First-principles data

Q: What does DFT-LDA give for LaTe (P63/mmc)?
A: The density of states within about 0.2 eV of the Fermi level is 0.734 states/eV per atom.

Q: What does DFT (PBE) give for CaCuO2 (P4/mmm) (+2% biaxial strain in the (100) plane)?
A: The density of states within about 0.2 eV of the Fermi level is 0.177 states/eV per atom, the mean Fermi velocity is 6.675 10⁵ m/s, the energy relative to the unstrained cell is 6.178 meV/atom and the mean in-plane stress, positive in tension is 3.855 GPa.

Task: estimate the r2SCAN meta-GGA result for ScIn₃C₃ (scandium indium carbide) (P6̄m2).
Answer: density of states within about 0.2 eV of the Fermi level 0.648 states/eV per atom

Task: estimate the DFT (PBEsol) result for a (110)-oriented surface of L10 IrV (7.7 Å film).
Answer: density of states within about 0.2 eV of the Fermi level 1.330 states/eV per atom

Q: What does LDA+SOC give for Ru2Ir (P-3m1)?
A: The density of states within about 0.2 eV of the Fermi level is 0.922 states/eV per atom and the mean Fermi velocity is 5.860 10⁵ m/s.

Task: estimate the DFT (PBEsol) result for InB2P2As (P3m1).
Answer: density of states within about 0.2 eV of the Fermi level 0.213 states/eV per atom, shear modulus (Hill average) 41.71 GPa, Young's modulus (Hill average) 109.2 GPa, elastic constant C11 145.2 GPa, elastic constant C12 28.19 GPa and elastic constant C13 85.18 GPa

Task: estimate the DFT (PBEsol) result for delta′-NbN (P6₃/mmc) (+1% biaxial strain in the (0001) plane).
Answer: density of states within about 0.2 eV of the Fermi level 0.213 states/eV per atom, mean Fermi velocity 4.834 10⁵ m/s, Drude plasma energy (mean over directions) 3.577 eV, Drude plasma energy (in the basal plane) 3.331 eV, Drude plasma energy (along c) 4.024 eV and resistivity times mean free path, ρλ (mean over directions) 19.72 10⁻¹⁶ Ω m²
In experiments on NbN (Fm-3m), the plasma energy is 7.17 eV (film, 295 K, Drude-Lorentz fit to published optical spectra) and the plasma energy is 9.15 eV (film, Drude-Lorentz fit to a published dielectric function).

Task: estimate the DFT-LDA result for HfZrCN (P4/mmm).
Answer: density of states within about 0.2 eV of the Fermi level 0.236 states/eV per atom and mean Fermi velocity 8.453 10⁵ m/s

Task: estimate the DFT (PBE) result for W2IrNi (Pmmm) (on the lattice of W2CoNi).
Answer: density of states within about 0.2 eV of the Fermi level 0.637 states/eV per atom, mean Fermi velocity 4.128 10⁵ m/s, Drude plasma energy (mean over directions) 5.572 eV and resistivity times mean free path, ρλ (mean over directions) 9.220 10⁻¹⁶ Ω m²

Task: estimate the DFT-LDA result for TiSiN (I4̄m2).
Answer: density of states within about 0.2 eV of the Fermi level 0.736 states/eV per atom

Task: estimate the DFT (PBEsol) result for TiC₂ (titanium carbide) (P6/mmm) (on the lattice of TiB2).
Answer: density of states within about 0.2 eV of the Fermi level 0.405 states/eV per atom and mean Fermi velocity 6.565 10⁵ m/s

Task: estimate the DFT (PBEsol) result for CaRh₂P₂ (calcium rhodium phosphide) (I4/mmm).
Answer: density of states within about 0.2 eV of the Fermi level 0.566 states/eV per atom, Drude plasma energy (mean over directions) 3.039 eV, Drude plasma energy (in the basal plane) 2.488 eV, Drude plasma energy (along c) 3.914 eV, resistivity times mean free path, ρλ (mean over directions) 20.08 10⁻¹⁶ Ω m² and resistivity times mean free path, ρλ (in the basal plane) 28.41 10⁻¹⁶ Ω m²

Task: estimate the DFT (PBEsol) result for ZrTaCN (P4/mmm).
Answer: density of states within about 0.2 eV of the Fermi level 0.316 states/eV per atom, mean Fermi velocity 8.907 10⁵ m/s, shear modulus (Hill average) 193.7 GPa, Young's modulus (Hill average) 477.3 GPa, elastic constant C11 504.7 GPa and elastic constant C12 250.4 GPa

Q: What does DFT-LDA give for CaNi₂Ge₂ (calcium nickel germanide) (I4/mmm)?
A: The density of states within about 0.2 eV of the Fermi level is 0.600 states/eV per atom.

Task: estimate the DFT (PBEsol) result for CaZn₂Sb₂ (calcium zinc antimonide) (P3̄m1) (at 3 GPa).
Answer: density of states within about 0.2 eV of the Fermi level 0.051 states/eV per atom, elastic constant C11 106.6 GPa, elastic constant C12 50.16 GPa, elastic constant C13 40.33 GPa, elastic constant C33 92.24 GPa and elastic constant C44 -5.82 GPa

Task: estimate the DFT (PBE) result for hexagonal PdTe.
Answer: density of states within about 0.2 eV of the Fermi level 0.567 states/eV per atom

Task: estimate the AM05 result for the Sc-Pd compound ScPd₃ (Pm3̄m) (on the lattice of TiPd3).
Answer: density of states within about 0.2 eV of the Fermi level 0.682 states/eV per atom and mean Fermi velocity 3.724 10⁵ m/s

Task: estimate the DFT (PBE) result for the Ni-Cu-In compound NiCuIn (I4mm).
Answer: density of states within about 0.2 eV of the Fermi level 0.481 states/eV per atom and mean Fermi velocity 6.921 10⁵ m/s

Q: What does DFT (PBEsol) give for Nb4CN3 (P4/mmm)?
A: The density of states within about 0.2 eV of the Fermi level is 0.443 states/eV per atom, the shear modulus (Hill average) is 168.4 GPa, the Young's modulus (Hill average) is 431.6 GPa, the elastic constant C11 is 551.8 GPa, the elastic constant C12 is 310.8 GPa and the elastic constant C13 is 129.4 GPa.

Task: estimate the DFT-LDA result for a two-dimensional crystal of WMoTe₄ (tungsten molybdenum telluride) (Pm) (2 layers).
Answer: density of states within about 0.2 eV of the Fermi level 0.235 states/eV per atom

Q: What does DFT (PBE) give for CaPd₂P₂ (calcium palladium phosphide) (I4/mmm)?
A: The density of states within about 0.2 eV of the Fermi level is 0.375 states/eV per atom.

Task: estimate the DFT (PBE) result for the Ir-Au compound IrAu (P6̄m2).
Answer: density of states within about 0.2 eV of the Fermi level 1.494 states/eV per atom, mean Fermi velocity 2.996 10⁵ m/s, largest spin moment on one atom 0.001 μB and spin polarisation near the Fermi level -11.64 %

Q: What does BLYP give for the Mn-Fe-Pd-Ni compound MnFePdNi₅ (Pmm2)?
A: The density of states within about 0.2 eV of the Fermi level is 0.748 states/eV per atom, the spin polarisation near the Fermi level is -36.98 % and the largest spin moment on one atom is 3.349 μB.

Task: estimate the r2SCAN meta-GGA result for the Nb-Ir compound NbIr₃ (Pm3̄m).
Answer: density of states within about 0.2 eV of the Fermi level 0.344 states/eV per atom, mean Fermi velocity 6.562 10⁵ m/s, shear modulus (Hill average) 219.4 GPa, Young's modulus (Hill average) 541.3 GPa, elastic constant C11 560.3 GPa and elastic constant C12 227.7 GPa